Simulation summary

Pb₄SeTe₃ (No. 65) was studied in SevenNet-0 (machine-learned potential), where its volume per atom equals 34.1 A^3/atom. Within PBE+U, tetragonal spinel Mn₃O₄ is found to have a volume per atom of 11.8 A^3/atom. In the lab, it shows a volume of 11.21 Å³/atom (diffraction). Au₂CdSiTe₄ (No. 121) was studied in r2SCANh, where its volume per atom equals 30.5 A^3/atom. D023 HfAl₃ (No. 139) was studied in DFT (PBE), where its volume per atom equals 17.2 A^3/atom. Hf₂TaFe₅B₂ (hafnium tantalum iron boride) (No. 127) was studied in DFT (r2SCAN), where its volume per atom equals 11.8 A^3/atom. Within DFT (r2SCAN), the Mn-Pd-Ag compound MnPd₅Ag₂ (No. 139) is found to have a volume per atom of 15.4 A^3/atom. Within DFT (r2SCAN), YAlO₃ (yttrium aluminum oxide) (No. 62) (biaxial ε∥ = +1%, (100) plane) is found to have a volume per atom of 10.3 A^3/atom. In the lab, unstrained YAlO3 (P63/mmc) shows a volume of 12.34 Å³/atom (diffraction). rhombohedral KIO₃ was studied in SCAN+rVV10, where its volume per atom equals 16.8 A^3/atom. Experimentally, KIO3 (P1) has a volume of 17.78 Å³/atom (diffraction). Within HSEsol, NaCuSn2Te2Se (P63mc) is found to have a volume per atom of 26.8 A^3/atom. Within r2SCAN+rVV10, LiSnAs (lithium tin arsenide) (No. 166) is found to have a volume per atom of 21.9 A^3/atom. Within HSE12, SnGe5Pb2 (R3m) is found to have a volume per atom of 29.2 A^3/atom. Within MACE-MPA-0 (machine-learned potential), Sc₄Sb₃Se (No. 65) is found to have a volume per atom of 24.4 A^3/atom. Within HSE03, TaNb4 (I4/m) is found to have a volume per atom of 17.9 A^3/atom. the Co-Fe-Ni compound CoFe₃Ni₄ (No. 123) was studied in PET-OMat-S (machine-learned potential), where its volume per atom equals 11.1 A^3/atom. Fr5HBr4 (I4/mmm) was studied in r2SCAN+rVV10, where its volume per atom equals 47.8 A^3/atom. the Ba-Ag-Sn compound BaAgSn (No. 44) was studied in DFT (r2SCAN), where its volume per atom equals 30.2 A^3/atom. Zr₂IClBr₄ (No. 6) was studied in HSE06+D3(BJ), where its volume per atom equals 30.2 A^3/atom. the Mg-Ag-Zn compound Mg₂Ag₅Zn₅ (No. 12) was studied in DFT (r2SCAN), where its volume per atom equals 16.1 A^3/atom. Within SOGGA11, TaCoP (tantalum cobalt phosphide) (No. 62) is found to have a volume per atom of 13.2 A^3/atom. the Sc-Pd-Zn compound ScPdZn (No. 107) was studied in DFT (r2SCAN), where its volume per atom equals 16.6 A^3/atom. Within DFT (LDA), the Mg-Zn-Al compound Mg₂ZnAl (No. 38) is found to have a volume per atom of 17.9 A^3/atom. MnTaO₄ (manganese tantalum oxide) (No. 109) was studied in DFT (r2SCAN), where its volume per atom equals 11.1 A^3/atom. Within CHGNet 0.3.0 (machine-learned potential), Ba2GaNbO6 (Fm-3m) is found to have a volume per atom of 13.6 A^3/atom. Ce₂N₂Se (No. 164) (biaxial ε∥ = -2%, (0001) plane) was studied in PET-OMat-S (machine-learned potential), where its volume per atom equals 18.3 A^3/atom.